Calculated properties

compound	symmetry	case	theory	calculated electronic band gap [eV]	measured
L12 Rh3Ti	-	-	rSCAN	0.0	band gap 0 eV (a metal, no gap)
rhombohedral KPS3	R3c	-	HSE06	2.3	-
B2 AlCo	-	+2% uniaxial strain along [001]	optB86b-vdW	0.0	unstrained AlCo (Pm-3m): band gap 0 eV (metallic, no gap)
CaF2	Fm-3m	at 8 GPa	GW (G0W0 from PBE)	11.2	CaF2 (Fm-3m) at ambient pressure: band gap 12.6 eV
Zn4N2ICl	Pmn21	-	r2SCAN+rVV10	2.6	-
tetragonal TiMgSrO4	I-4	-	r2SCANh	6.2	-
tetragonal SnPb2S2Se	I4/mmm	-0.75% biaxial strain in the (001) plane	GGA-PBEsol	0.0	-
trigonal GaBNP	P3m1	+1.2% biaxial strain in the (0001) plane	HSE06@PBE	1.3	-
w-BN	-	at 5 GPa	HSE06@PBE	6.5	BN (hexagonal, P63/mmc) at ambient pressure: band gap 5.95 eV (single crystal, direct)
KNi2O4	P21/m	-	r2SCAN+rVV10	0.3	-
zinc-blende SrO	F-43m	-	HSE06	3.9	SrO (rocksalt, Fm-3m): band gap 6.1 eV (powder, O K-edge XES and XAS)
tetragonal GaScN2	P-4m2	on the lattice of ScAlN2	HSEsol	3.3	-